Computed values

Pd2Cu3Au (P4/mmm) / r2SCAN meta-GGA / mean Bader basin volume (Pd) 15.7 Å³ / mean Bader basin volume (Cu) 10.8 Å³ / mean Bader basin volume (Au) 17.8 Å³
elemental silicon-I, at 300 K / r2SCAN meta-GGA / lattice thermal conductivity 160 W/(m K) / isotopically pure lattice thermal conductivity 170 W/(m K) / lattice thermal conductivity in 100 nm grains 45 W/(m K) / lattice thermal diffusivity 98 mm²/s / isochoric heat capacity 1.63 MJ/(m³ K) / heat capacity weighted anharmonic linewidth percent of frequency 0.28 [experiment: thermal conductivity = 149 W/(m K) (diamond, 298 K)]
Ca₂PdGa₁₀ (I4/mmm, #139) / r2SCAN meta-GGA / density 5.89 g/cm³
amorphous indium-arsenic-selenium (17 at.% In, 48 at.% As and 35 at.% Se) / r2SCAN+rVV10 (remark: a learned potential made the glass) / density 5.10 g/cm³
Mg₈Pt₂Au (C2/m, #12) / r2SCAN meta-GGA / electrons per atom (filled shells, Pt 5d) 9.5 / band centre from the Fermi level (filled shells, Pt 5d) -3.42 eV / electrons per atom (filled shells, Au 5d) 9.8 / band centre from the Fermi level (filled shells, Au 5d) -5.22 eV
KAgSeF6 (P312) / r2SCAN meta-GGA / electron effective mass 1.90 m_e
YAg (110) on top of MgSb₂O₆ (001) / r2SCAN+rVV10 / shortest distance across 2.06 Å / interface dipole -1.72 eV
YScMg2Pd4 (R-3m) / r2SCAN meta-GGA / bulk modulus 100 GPa
(121̄)-oriented Ca₂MnVO₆ surface (P2₁/m, #11), terminated by half a plane of O, with half a plane of O and O beneath / r2SCAN+U / moment within spheres of topmost atoms (Mn) 3.05 μB
Y₂(CO₃)₂(C₂O₄)·2H₂O (Cmcm, #63) / r2SCAN+rVV10 / hole mass (along b) 3.4 m_e / hole mass (along c) 3.4 m_e
Hf4Pt4InSn3 (P-43m), neutral Sn vacancy, Sn-rich / r2SCAN meta-GGA / formation energy 3.7 eV
C₁₆H₁₆BClFeO₃ (P1̄, #2) / r2SCAN with spin–orbit coupling / valence spin splitting 0.00 meV / valence spin splitting coefficient α 0.00 eV Å / conduction spin splitting 0.00 meV / conduction spin splitting coefficient α 0.00 eV Å
Ca₄LaO(BO₃)₃ (lanthanum calcium oxoborate) (Cm, #8), negative charge carriers (e⁻) / r2SCAN with spin–orbit coupling / Seebeck coefficient at 600 K (doping 1e+18 per cm³) -639 μV/K / Seebeck coefficient at 600 K (doping 1e+19 per cm³) -442 μV/K / Seebeck coefficient at 600 K (doping 1e+20 per cm³) -250 μV/K / Seebeck coefficient at 600 K (doping 1e+21 per cm³) -70 μV/K
CsTi₆C₄O₄ (P2₁/m, #11) / r2SCAN meta-GGA / density 4.62 g/cm³ / cohesive energy 6.64 eV/atom / states at Fermi level 0.127 per eV per atom
(201̄)-oriented Ti₂MoC₂ surface (C2/m, #12), Mo-terminated, with Ti₂C₂ beneath / r2SCAN meta-GGA / outer atoms move out from slab middle (Mo) -0.61 Å
Nb₃N₂ (R3̄c, #167) / r2SCAN meta-GGA / bulk modulus 287 GPa
Nb₄Zn₃ (P6/mmm, #191) / DFT-LDA (remark: doubtful) / density of states within about 0.2 eV of the Fermi level 0.647 states/eV per atom
Heusler ScPd2Sn (Fm-3m) / r2SCAN meta-GGA / highest phonon frequency 230 cm-1 / mean phonon frequency 123 cm-1 / Debye temperature of the mean phonon frequency 236 K / widest phonon gap 45 cm-1 / zero point energy 22.9 meV/atom / isochoric specific heat at 298 K 0.256 J/(g K) [experiment: Debye temperature = 277 K (cubic L21 Heusler, ceramic, calorimetric, relaxation calorimetry)]
a-Si₂₃.₉B₁₆O₃₆.₇N₂₃.₄ / r2SCAN with HSE06's shift (remark: a learned potential made the glass) / calculated Tauc gap 5.217 eV / refractive index at 633 nm 1.658
K (110) on top of Be₂C (111) / r2SCAN+rVV10 / shortest distance across 3.61 Å / interface dipole 0.290 eV
KZnSH (R3̄m, #166) / r2SCAN meta-GGA / density 2.921 g/cm³ / mean distance to the nearest neighbour 2.125 Å / lattice constant a 3.906 Å / lattice constant c 35.51 Å / mean distance from the K site to its 6 nearest neighbours 2.874 Å
CaCo₂BP (I4mm, #107) / r2SCAN meta-GGA / field gradient Vzz (P) -0.02 ×10²¹ V/m²
TiTaCo₂Ir₂Zn₂ (P4̄m2, #115) / r2SCAN meta-GGA / field gradient Vzz (Co) -0.51 ×10²¹ V/m² / field gradient's asymmetry (Co) 0.49 / quadrupole coupling size (Co) 5.20 MHz / highest NQR line (Co) 1.09 MHz
C₁₆H₁₂BF₄FeNO₂ (P1̄, #2) / r2SCAN+rVV10 / electrons per atom (filled shells, B 2p) 0.8 / band centre from the valence band top (filled shells, B 2p) -6.13 eV / electrons per atom (filled shells, C 2p) 2.7 / band centre from the valence band top (filled shells, C 2p) -4.78 eV / electrons per atom (filled shells, O 2p) 4.4 / band centre from the valence band top (filled shells, O 2p) -6.15 eV